Simulation summary

ullmannite-type PdSbS [P213] | r2SCAN | vibrational free energy (50 K): 30 meV/atom | vibrational free energy (100 K): 26 meV/atom | vibrational free energy (200 K): 7 meV/atom | vibrational free energy (298 K): -23 meV/atom | vibrational free energy (600 K): -158 meV/atom | vibrational free energy (1000 K): -397 meV/atom
BaCuGa2 [Cmcm] | HSE12s | calculated band gap: 0.00 eV
copper aluminum sulfide Cu3AlS4 [I-42m, tetragonal] | LDA (remark: doubtful: it includes the strain energy of another functional's geometry) | energy of formation: -0.61 eV per atom
InAgP2Se6 [P-31c, trigonal], nanosheet, 2L | HSE06+D3 | cleavage energy: 0.22 J/m²
C10H8N2S2 [P21/c, monoclinic], at a pressure of 4 GPa | r2SCAN+D3(BJ) | volume: 8.8 Å³ per atom [experimental value: C10H8N2S2 (P21/c) at ambient pressure: volume = 10.94 Å³/atom (153 K, diffraction)]
cubic FeGe | r2SCAN | log moment slope with log volume: 1.91 | hydrostatic bulk modulus: 106 GPa [experimental value: bulk modulus = 135 GPa (cubic B20, 230 K, high-pressure synchrotron powder diffraction)]
yttrium tantalum oxide Y3TaO7 [P-1, triclinic], electron transport | r2SCAN with spin–orbit coupling | highest power factor over relaxation time (300 K): 10 ×10¹⁰ W/(m K² s) | highest power factor over relaxation time (600 K): 19 ×10¹⁰ W/(m K² s) | highest power factor over relaxation time (900 K): 24 ×10¹⁰ W/(m K² s)
intermetallic CaLaPt10 [Pmmm, orthorhombic] | r2SCAN | bulk modulus: 190 GPa
glassy Sn-In-O (cation ratio Sn:In = 62:38) | r2SCAN+rVV10 (remark: a learned potential made the glass) | harmonic heat capacity (100 K): 0.157 J/(g K) | harmonic heat capacity (150 K): 0.233 J/(g K) | harmonic heat capacity (200 K): 0.291 J/(g K) | harmonic heat capacity (250 K): 0.335 J/(g K) | harmonic heat capacity (300 K): 0.367 J/(g K) | harmonic heat capacity (400 K): 0.408 J/(g K)
Ta4Nb3Mo [P4/mmm] | r2SCAN | states at the Fermi level: 1.20 per eV per atom
Sn [Fd-3m, cubic], temperature: 300 | Boltzmann equation in PET-MAD, on a structure that the potential relaxed and DFT didn't | mean lattice thermal conductivity at 300 K by the Boltzmann equation in a learned potential: 18.40 W/(m K) | lattice thermal conductivity in its best direction at 300 K by the Boltzmann equation in a learned potential: 18.40 W/(m K) | lattice thermal conductivity in its worst direction at 300 K by the Boltzmann equation in a learned potential: 18.40 W/(m K) | ratio of the best direction's lattice thermal conductivity to the worst's at 300 K by the Boltzmann equation in a learned potential: 1.00 | mean lattice thermal conductivity with one isotope of each element at 300 K by the Boltzmann equation in a learned potential: 19.51 W/(m K) | mean width of the phonons, as a share of their frequency, at 300 K by the Boltzmann equation in a learned potential: 0.96 % [experimental value: Sn (tetragonal, I41/amd): thermal conductivity = 0.64 W/(cm K) (298 K)]
intermetallic Pd5Cu6Au [Cmmm, orthorhombic] | r2SCAN | permittivity at 633 nm (ε1): -9.4 | permittivity at 633 nm (ε2): 18
VCs2Te2Se [C2/m, monoclinic] | r2SCAN+rVV10 | distance to the next valence band of its spin: 0.00 eV
intermetallic Ba3RhCu [P21/m, monoclinic] | r2SCAN | mean Bader basin volume (Ba): 37.4 Å³ | mean Bader basin volume (Rh): 37.6 Å³ | mean Bader basin volume (Cu): 35.1 Å³
Sn2Nb3S5Se5 [P3m1, trigonal] | SOGGA | density of states within about 0.4 eV of the Fermi level: 0.402 states/eV per atom
CdZnTe2(100) [zincblende (110)] on top of AlInP2(112) [zincblende (110)] | r2SCAN+rVV10 with HSE06 band edges | valence offset (film less substrate): 0.40 eV | conduction offset (film less substrate): -0.26 eV
TaPd2Ge3 [Pnma] | r2SCAN | energy of formation: -0.26 eV per atom
CoNiPt [P21/m] | r2SCAN | states at Fermi level with spin-orbit coupling: 0.98 per eV per atom | cohesive energy with spin-orbit coupling: 4.81 eV/atom
GdFe(CN)6·4H2O [Cmcm, orthorhombic] | r2SCAN+rVV10 | mean on site force constant (Gd): 237 N/m | mean on site force constant (Fe): 529 N/m | mean on site force constant (C): 721 N/m | mean on site force constant (O): 576 N/m | mean on site force constant (N): 649 N/m | mean on site force constant (H): 273 N/m
Cu2B2SeS3 [C2, monoclinic], Se_B center | r2SCAN with HSE06 band edges | transition level above valence band (-2/-3): 2.33 eV | transition level below conduction band (-2/-3): 0.24 eV
Ba3SiO [Imma] | PBEsol | calculated band gap: 0.00 eV [experimental value: Ba3SiO (orthorhombic inverse perovskite, Pnma): band gap = 0.62 eV (ceramic, 300 K, diffuse reflectance)]
hafnium silicide Hf5Si [R32, rhombohedral] | r2SCAN+D3(BJ)-ATM | density of states within about 0.2 eV of the Fermi level: 0.577 states/eV per atom
scandium zirconium niobium oxide ScZr2NbO8 [I-4, tetragonal] | SevenNet-0+D3(BJ) (machine-learned potential) | energy of formation: -3.23 eV per atom
intermetallic BaIrZn2In [P4/mmm, tetragonal] | r2SCAN | elastic constant (C11): 179 GPa | elastic constant (C12): 17.6 GPa | elastic constant (C13): 10.9 GPa | elastic constant (C33): 236 GPa | elastic constant (C44): 7.3 GPa | elastic constant (C66): 21.9 GPa